DFT results

[r2SCAN] K contact on Cd₂SeTe (001): interface energy = -1.90 J/m²
[r2SCAN] MoNi₃Pt₄ (I4/mmm): sizes of spin moments (with spin-orbit coupling, Pt) = 0.13 μB
[r2SCAN] SrZn₂Y (Fm3̄m): energy of formation = -0.20 eV per atom
[r²SCAN with spin–orbit coupling] KBeVTe₃ (P2₁/m): orbital moments (spins along b, V) = -0.015 μB
[HSE06, of the electrons alone, at long wavelengths] 6H-silicon carbide: birefringence = 0.032, refractive index = 2.538 [experiment: size of the birefringence 0.043 (6-layer polytype, at 589 nm, Thibault's sodium-light value), refractive index 2.7 (6H)]
[r2SCAN] Ti₄NiCu (P4/mmm): volume = 14.8 Å³ per atom
[r²SCAN+rVV10] Sn₁₁As₄ (F4̄3m), temperature: 300: share of the heat-carrying phonons' scattering that is by four-phonon collisions at 300 K by the Boltzmann equation in r2SCAN = 17.7 %, free path beyond which half of the heat is carried at 300 K by the Boltzmann equation in r2SCAN = 144.2 nm, rise in the lattice thermal conductivity in r2SCAN with dispersion forces at 300 K with one isotope of each element = 2.6 %
[r²SCAN+rVV10] EuSnP (P4/nmm): magnetisation = 1.00 T, spin polarisation at Fermi level = 71 %
[r2SCAN] La₂O₂(O₂) (C2/m), for T = 600 K: lattice thermal conductivity (a) = 4.8 W/(m K), lattice thermal conductivity (b) = 4.5 W/(m K), lattice thermal conductivity (c) = 3.4 W/(m K)
[r2SCAN] YTiTaO₆ (yttrium titanium tantalate) (P2/m), (132) facet: surface energy = 1.09 J/m²
[r2SCAN] Ba₄(CN₂)N₂ (Pnma): electron density of states mass = 0.93 m_e, effective density of conduction states at 300 K = 2.2e+19 per cm³, distance to the next conduction band = 0.06 eV, hole mass = 6.5 m_e, hole density of states mass = 6.5 m_e, effective density of valence states at 300 K = 4.2e+20 per cm³
[SCAN+rVV10] ScBiS₃ (R3c) (remark: doubtful): mean electron mass = 0.74 electron masses
[PBEsol] Li₃AlGa₂O₆ (C2/m): lowest optical phonon at the zone centre (negative if imaginary) = 155.4 cm⁻¹, mean electronic relative permittivity = 3.552, long-wavelength refractive index (mean over directions) = 1.885
[r2SCAN] HfIn (P2/m): interband ε2 (3 eV) = 17, interband ε2 (5 eV) = 9.7
[r2SCAN] Ti₃PO (Cmcm): calculated band gap = 0.00 eV
[r2SCAN] Na₃Ir₂O₆ (R3̄): calculated least direct gap = 0.28 eV, calculated band gap with spin-orbit coupling = 0.00 eV